DFT results

When CaMg2CuAu4 in R-3m is calculated with r²SCAN, the bulk modulus is 67 GPa.
We ran r²SCAN on Sr2ScGaO5 in Cmc2_1 and found that its bulk modulus is 86 GPa.
We ran r²SCAN0, Reuss's bound, as under hydrostatic pressure on orthorhombic dinickel silicide and found that its bulk modulus is 207 GPa. Measurements on Ni2Si (Pnma) find a bulk modulus of 147 GPa (Pbnm, third-order Birch-Murnaghan fit to 75 GPa, X-ray diffraction).
We ran r²SCAN on Ca4Ta2O9 in P21/c and found that its bulk modulus is 141 GPa.
We ran r²SCAN on Fe5GaGe2 in I4/mmm and found that its bulk modulus is 134 GPa.
We ran HSEsol on wurtzite zinc sulfide and found that its bulk modulus is 81 GPa. In the lab, it shows a bulk modulus of 76 GPa (single crystal).
When In2TaW3O12 in Pn-3m is calculated with r²SCAN+rVV10, the bulk modulus is 235 GPa.
We ran r²SCAN on Cu2Au5In in I4/mmm and found that its bulk modulus is 142 GPa.
When Ba2NiRhBi4 in Amm2 is calculated with r²SCAN+rVV10, the bulk modulus is 57 GPa.
We ran r²SCAN+U on Li2MnGeO4 in Pmn21 and found that its bulk modulus is 88 GPa.
When TiTaSi in Fddd is calculated with r²SCAN, the bulk modulus is 190 GPa.
When In2Ga9Al in P4/mmm is calculated with r²SCAN, the bulk modulus is 53 GPa.
We ran r²SCAN on GdRu2Si2 in I4/mmm and found that its bulk modulus is 155 GPa.
We ran r²SCAN+rVV10 on C13H20Br2O5 in P1 and found that its bulk modulus is 12 GPa.
We ran r²SCAN on Sc5HfN5 in C2/m and found that its bulk modulus is 193 GPa.
We ran r²SCAN+D3 on yttrium nickel borocarbide in I4/mmm and found that its bulk modulus is 200 GPa. In experiments on it, the bulk modulus is 201.6 GPa (single crystal, 77 K, from ultrasonic single-crystal elastic constants).
When IrGa4Al in I4/mcm is calculated with HSE, the bulk modulus is 110 GPa.
We ran r²SCAN on ScNbO2 in P21/m and found that its bulk modulus is 144 GPa.
We ran r²SCAN+D3(BJ) on C4H6Se4 in P2_1/c (remark: doubtful: the cell's symmetry or starting geometry may have kept it from a lower structure) and found that its bulk modulus is 17 GPa.
When SrCaRhCu in Amm2 is calculated with r²SCAN, the bulk modulus is 40 GPa.
When MnNiAs in P-62m is calculated with r²SCAN, the bulk modulus is 118 GPa.
When Ag2InSnS4 in Pmn2_1 is calculated with r²SCAN+rVV10, the bulk modulus is 52 GPa.
We ran r²SCAN+U on Ca4MgNi3Si8O24 in C2 and found that its bulk modulus is 122 GPa.
When Zr2CTe in P63/mmc is calculated with r²SCAN, the bulk modulus is 142 GPa.
When MgScO(BO3) in Pmc21 is calculated with r²SCAN, the bulk modulus is 148 GPa.
When ZnAuO2 in R-3m is calculated with r²SCAN, the bulk modulus is 151 GPa.
When Ag2HgSiTe4 in I-4 is calculated with r²SCAN+rVV10, the bulk modulus is 47 GPa.
We ran GGA-PBEsol on ordered Ga0.75Al0.25As0.75Sb0.25 in R3m and found that its bulk modulus is 64 GPa.
When HfBeSi in P6_3/mmc is calculated with r²SCAN+rVV10, the bulk modulus is 155 GPa.
When BaN2 in C2/c is calculated with r²SCAN, the bulk modulus is 56 GPa.
We ran r²SCAN on YPt4In in F-43m and found that its bulk modulus is 178 GPa.
We ran r²SCAN on Ta6NbMo in Cmmm and found that its bulk modulus is 205 GPa.